DFT results

formula & space group & system & experiment & theory & remark & result \\
\hline
RbAuBr₃ & C2/m, no. 12 & - & - & HSE06 + spin-orbit coupling & - & undoped Seebeck coefficient (best conducting, 600 K) -349 μV/K; undoped Seebeck coefficient (best conducting, 900 K) -212 μV/K; undoped Seebeck coefficient (second, 600 K) 104 μV/K; undoped Seebeck coefficient (second, 900 K) 47 μV/K; undoped Seebeck coefficient (third, 600 K) 838 μV/K; undoped Seebeck coefficient (third, 900 K) 634 μV/K \\
Sr₄Y₂(Se₂)(P₂Se₆)Se₄ & P1̄, no. 2 & - & - & r²SCAN & - & formation energy -1.5 eV per atom \\
YWB₄ & Pbam, no. 55 & - & - & HSE06 + spin-orbit coupling & - & undoped conductivity over relaxation time (300 K) 0.0011 ×10¹⁸ per Ω m s; undoped conductivity over relaxation time (600 K) 0.21 ×10¹⁸ per Ω m s; undoped conductivity over relaxation time (900 K) 1.5 ×10¹⁸ per Ω m s \\
MgHgCd2Se4 & I-42m & Li on Mg's site, in the growth that favours it most & - & r²SCAN+rVV10 with HSE06 band edges & - & formation energy with Fermi level in mid gap 0.40 eV \\
VCoGe & F-43m & - & - & PBEsol & - & Poisson's ratio (Hill average) 0.291; longitudinal speed of sound in a polycrystal 6.561 km/s; transverse speed of sound in a polycrystal 3.564 km/s; elastic Debye temperature 497.6 K \\
C₁₆H₂₀O₂P₂ & P2₁/c, no. 14 & - & - & r²SCAN+rVV10 & - & calculated least direct gap 2.85 eV \\
Co₃Al₂Si₃O₁₂ & Ia3̄d, no. 230 & temperature: 300 K & - & r²SCAN+U & - & lattice thermal conductivity 2.3 W/(m K); isotopically pure lattice thermal conductivity 2.4 W/(m K); lattice thermal conductivity in 100 nm grains 2.2 W/(m K); lattice thermal diffusivity 0.77 mm²/s; isochoric heat capacity 2.96 MJ/(m³ K); heat capacity weighted anharmonic linewidth percent of frequency 5.3 \\
HfSiO₄ & I4₁/amd, no. 141 & - & highest zone-centre phonon 1018 cm⁻¹ (Raman spectroscopy) & r²SCAN & - & highest vibration at Γ, without the longitudinal shift 1026 cm⁻¹; strongest Raman line between 120 and 400 cm⁻¹ 344 cm⁻¹; scattering efficiency of the strongest Raman line between 120 and 400 cm⁻¹ 56.5 10⁻⁹ per cm and steradian; share of the strongest Raman line between 120 and 400 cm⁻¹ in the spectrum's area 27 %; scattering efficiency of all the Raman lines between 120 and 400 cm⁻¹, longitudinal ones aside 84.0 10⁻⁹ per cm and steradian \\
HfH₂ (112) deposited on rhombohedral Al₂O₃ (0001) & - & - & - & r²SCAN+rVV10 & this method failed a lab check: work of separation & work of separation 1.61 J/m² \\
Mn₂ZnN & Cmcm, no. 63 & - & - & r²SCAN & - & electrons per atom (filled shells, Mn 3d) 5.5; band centre from the Fermi level (filled shells, Mn 3d) -3.25 eV; electrons per atom (filled shells, Zn 3d) 10; band centre from the Fermi level (filled shells, Zn 3d) -7.72 eV; electrons per atom (filled shells, N 2p) 4.4; band centre from the Fermi level (filled shells, N 2p) -5.67 eV \\
FeNiF₆ & R3̄, no. 148 & under 2 GPa & - & PBEsol & - & volume 11 Å³ per atom \\
Zn₂Ga₅ & C2/c, no. 15 & - & - & r²SCAN & - & unscreened plasma energy of free electrons 9.28 eV; least unscreened plasma energy over polarisations 7.93 eV; lowest plasmon 13.53 eV; plasmonic quality −ε1/ε2 at 633 nm 1.2; sunlight absorbed by an opaque piece 14 %; daylight through a 10 nm film 10 % \\